First-principles data

Task: estimate the r²SCAN+U+rVV10 result for C₄H₁₇MnN₃O₁₀S in No. 2.
Answer: electric field gradient Vzz at S 0.87 ×10²¹ V/m², asymmetry parameter of the electric field gradient at S 0.54, magnitude of CQ(S) 1.47 MHz and maximum sulfur nuclear quadrupole resonance (NQR) frequency 0.769 MHz

Task: estimate the r²SCAN+rVV10 result for Cs2Pd2ThTe4 in C2/m.
Answer: worst-axis resistivity scaling figure of merit ρ0 × λ 697 ×10⁻¹⁶ Ω m²

Task: estimate the r2SCAN result for Ag2HgSiS4 in Pmn21.
Answer: refractive index for light polarized along the a axis 2.567, index of refraction for b-polarized light 2.521 and nc 2.646

Q: What does r²SCAN+U give for Li₄Ni₃Sn₃Nb₂O₁₆ in No. 8?
A: The ρ_calc is 5.38 g/cm³ and the energy above the lowest-energy combination of other phases is 40 meV/atom.

Task: estimate the optPBE-vdW result for WIn2OF5 in I4mm (at 3 GPa).
Answer: N(E) within ~0.2 eV of EF 0.610 states/eV per atom

Task: estimate the r2SCAN result for Co₂AlGe in No. 123.
Answer: small-sphere absorption in water over the 400–700 nm range 15 μm²/μm³ and small-sphere absorption in water over the 700–1350 nm range 10 μm²/μm³

Task: estimate the r²SCAN+U result for HfMoO₄ in No. 141.
Answer: magnetization 0.37 T

Task: estimate the r²SCAN+rVV10 result for C₁₇H₁₅BrO₃S in No. 2.
Answer: energy above the convex hull 208 meV/atom, crystal binding energy relative to isolated atoms 5.00 eV atom⁻¹ and ρ_calc 1.72 g/cm³

Task: estimate the r²SCAN+rVV10 shifted to the HSE06 gap result for CH₃CoNa₃O₇P₂ in No. 11.
Answer: optical absorption edge at 1 μm⁻¹ (direct transitions only) 4.84 eV, computed offset of the absorption onset above the band gap 0.14 eV, optical absorption edge at 10 μm⁻¹ (direct transitions only) 5.38 eV, α at 589 nm (direct transitions only) 0.00 per μm and ideal solar cell efficiency for a 0.5 μm thick absorber with direct absorption only 0.0 %

Q: What does r2SCAN give for a random alloy of Sb₀.₂₆₇Al₃.₇₃₃C₃ in No. 166?
A: The avg. NN spacing (Al–C) is 2.06 Å and the avg. NN spacing (Sb–C) is 2.36 Å.

Task: estimate the HSE06 result for CsNdS₂ in No. 194 (remark: 4f levels left out).
Answer: computed bandgap 3.07 eV

Task: estimate the r²SCAN+rVV10 result for R-3m Bi4Se3(0001) on Cmce Bi2TeO6(111) (remark: this method failed a lab check: work of separation).
Answer: work per unit area to separate the interface into two free surfaces 0.71 J/m²

Task: estimate the TM result for a sheet of TaSe2 in Cmce (1 layer).
Answer: work function Φ 5.44 eV
In experiments on TaSe2 (P63/mmc), the work function is 5.5 eV (film, 4 layers, in-situ ultraviolet photoemission).

Task: estimate the r²SCAN+rVV10 result for CaNi₄Bi₁₂ in No. 204.
Answer: asymmetry parameter of the electric field gradient at Bi 0.40, magnitude of CQ(Bi) 229 MHz and maximum bismuth nuclear quadrupole resonance (NQR) frequency 37.7 MHz

Q: What does r2SCAN give for Ag₈Ga₂Sn in No. 44?
A: The electric field gradient Vzz at Ga is 4.82 ×10²¹ V/m², the asymmetry parameter of the electric field gradient at Ga is 0.41, the magnitude of CQ(Ga) is 19.9 MHz, the maximum gallium nuclear quadrupole resonance (NQR) frequency is 10.2 MHz, the electric field gradient Vzz at Sn is 2.82 ×10²¹ V/m² and the asymmetry parameter of the electric field gradient at Sn is 0.58.

Task: estimate the HSE06 result for Li₂CoCrO₄ in No. 12.
Answer: largest on-site spin moment 2.818 μB

Task: estimate the PET-MAD-S 1.6 (machine-learned potential) result for Hf₄RhGa in No. 123.
Answer: B0 121 GPa

Task: estimate the r2SCAN result for the Al_Zn-F_O associate in indium gallium zinc oxide (InGaZnO₄) in No. 10 (modeled as an ordered alloy).
Answer: lowest energy found relative to the nearest-neighbour configuration for defects 3.85 Å apart in charge state +2 -0.21 eV, lowest energy found relative to the nearest-neighbour configuration for defects 4.44 Å apart in charge state +2 -0.14 eV and lowest energy found relative to the nearest-neighbour configuration for defects 4.95 Å apart in charge state +2 -0.09 eV

Q: What does r2SCAN give for LaYZn₂As₂O₂ in No. 99?
A: The vibrational free energy F_vib at T = 50 K is 38 meV/atom, the vibrational free energy F_vib at T = 100 K is 34 meV/atom, the vibrational free energy F_vib at T = 200 K is 17 meV/atom, the vibrational free energy F_vib at T = 298 K is -11 meV/atom, the vibrational free energy F_vib at T = 600 K is -137 meV/atom and the vibrational free energy F_vib at T = 1000 K is -362 meV/atom.

Task: estimate the r2SCAN result for KLiN2H4S2O6 in P21.
Answer: static relative permittivity 4.8

Task: estimate the r²SCAN+SOC result for Ti₂VMoN₄ in No. 187.
Answer: N(E) within ~0.2 eV of EF 0.526 states/eV per atom

Task: estimate the r2SCAN result for Sc₉GaAl₂ in No. 123.
Answer: stiffness coefficient c11 113 GPa, stiffness coefficient c12 41.7 GPa, stiffness coefficient c13 41.2 GPa, stiffness coefficient c33 114 GPa, stiffness coefficient c44 52.5 GPa and stiffness coefficient c66 52.7 GPa

Task: estimate the r²SCAN+rVV10 with HSE06 band edges result for C2/c BiO2(100) on 4H SiC(11-20).
Answer: valence band offset Ev(BiO₂) − Ev(SiC) -1.01 eV and conduction band offset Ec(BiO₂) − Ec(SiC) -1.84 eV

Q: What does r2SCAN give for Co₃GeSi₂ in No. 191?
A: The imaginary dielectric function ε2 (interband only) at 3 eV is 8.0 and the imaginary dielectric function ε2 (interband only) at 5 eV is 10.